Simulation summary

In the lab, AgBiCr2O8 (I-4) shows a volume of 12.94 Å³/atom (diffraction).
Q: What does r²SCAN+rVV10 give for AgBiCr2O8 (I-4)?
A: The cell volume per atom is 12.2 A^3/atom.

Task: estimate the r²SCAN+D4 result for LiAuC2 (P-6m2).
Answer: cell volume per atom 15.8 A^3/atom

Q: What does r²SCAN give for LiPb2Sn (#225)?
A: The cell volume per atom is 27.0 A^3/atom.

Q: What does r²SCAN+rVV10 give for Zn3S2F2 (#119)?
A: The cell volume per atom is 16.6 A^3/atom.

Task: estimate the r²SCAN result for BaCe(BO3)2 (#148).
Answer: cell volume per atom 14.5 A^3/atom

Q: What does LDA give for KLiS (#129)?
A: The cell volume per atom is 19.9 A^3/atom.

Q: What does r²SCAN give for LaAl3C3 (#223)?
A: The cell volume per atom is 13.3 A^3/atom.

Task: estimate the r²SCAN+rVV10 result for CsKAgSb (#40).
Answer: cell volume per atom 37.6 A^3/atom

As measured, TiH2 (Fm-3m) at ambient pressure has a volume of 7.42 Å³/atom (diffraction).
Q: What does GGA-PBEsol give for delta-TiH2 (#225) (at 1.5 GPa)?
A: The cell volume per atom is 6.9 A^3/atom.

Q: What does r²SCAN+rVV10 give for CsTaN2Br6 (#160)?
A: The cell volume per atom is 30.6 A^3/atom.

Q: What does GGA-PBEsol give for RuWN (#129)?
A: The cell volume per atom is 11.3 A^3/atom.

As measured, NiAl (Pm-3m) has a volume of 11.96 Å³/atom (diffraction).
Task: estimate the r²SCAN result for B2 NiAl (Pm-3m).
Answer: cell volume per atom 11.7 A^3/atom

Task: estimate the GGA-PBE result for beta-V2O(PO4) (#141).
Answer: cell volume per atom 11.4 A^3/atom

When InS (Pnnm) is measured, the volume is 23.29 Å³/atom (diffraction).
Task: estimate the optB86b-vdW result for InS (C2/m).
Answer: cell volume per atom 23.4 A^3/atom

Task: estimate the r²SCAN result for CsCl-type TiCo.
Answer: cell volume per atom 13.3 A^3/atom

Q: What does GGA-PBEsol give for NaLiSe2 (P63/mmc)?
A: The cell volume per atom is 21.6 A^3/atom.

When unstrained Sb (R-3m) is measured, the volume is 30.20 Å³/atom (diffraction).
Task: estimate the PET-OMAD-S (machine-learned potential) result for rhombohedral Sb (#166) (+2% biaxial strain in the (0001) plane).
Answer: cell volume per atom 30.4 A^3/atom

Task: estimate the r²SCAN result for Gd2MgCu2 (P4/mbm).
Answer: cell volume per atom 22.0 A^3/atom

Task: estimate the r²SCAN+U+rVV10 result for layered LiVO2.
Answer: cell volume per atom 8.8 A^3/atom

As measured, InSb (F-43m) at ambient pressure has a volume of 33.98 Å³/atom (diffraction).
Task: estimate the GGA-PBE result for zinc-blende InSb (F-43m) (at 6 GPa).
Answer: cell volume per atom 32.0 A^3/atom

Task: estimate the r²SCAN result for K3BiV2O8 (#164).
Answer: cell volume per atom 16.8 A^3/atom

In experiments on CaTiO3 (Pnma), the volume is 11.18 Å³/atom (diffraction).
Q: What does r²SCAN give for post-perovskite CaTiO3 (#63) (no spin)?
A: The cell volume per atom is 10.9 A^3/atom.

Q: What does r²SCAN give for PmErIn2Te4 (#166)?
A: The cell volume per atom is 34.4 A^3/atom.

In the lab, BaNbO3 (Pm-3m) shows a volume of 13.18 Å³/atom (diffraction).
Q: What does r²SCAN give for BaNbO3 (P63/mmc)?
A: The cell volume per atom is 14.6 A^3/atom.

Q: What does r²SCAN give for RbK7ZnSn (Pbcm)?
A: The cell volume per atom is 62.3 A^3/atom.

Task: estimate the r²SCAN result for Cs2InCrI6 (#225).
Answer: cell volume per atom 42.8 A^3/atom

Experiment gives ErNiSi2 (Cmcm) a volume of 15.99 Å³/atom (295 K, diffraction).
Q: What does r²SCAN+rVV10 give for ErNiSi2 (#63)?
A: The cell volume per atom is 15.6 A^3/atom.

Task: estimate the GGA-PBEsol result for VRuSi (#216).
Answer: cell volume per atom 15.1 A^3/atom

Task: estimate the r²SCAN result for SrGaAsO (#186).
Answer: cell volume per atom 20.7 A^3/atom

Q: What does PBE+D3 give for Al4PAs3 (#160)?
A: The cell volume per atom is 22.5 A^3/atom.

Task: estimate the r²SCAN+U result for Al2V3Mo7O18 (#1).
Answer: cell volume per atom 10.9 A^3/atom

Measurements on Na2HgO2 (I4/mmm) find a volume of 15.58 Å³/atom (diffraction).
Task: estimate the r²SCAN result for Na2HgO2 (#139).
Answer: cell volume per atom 15.2 A^3/atom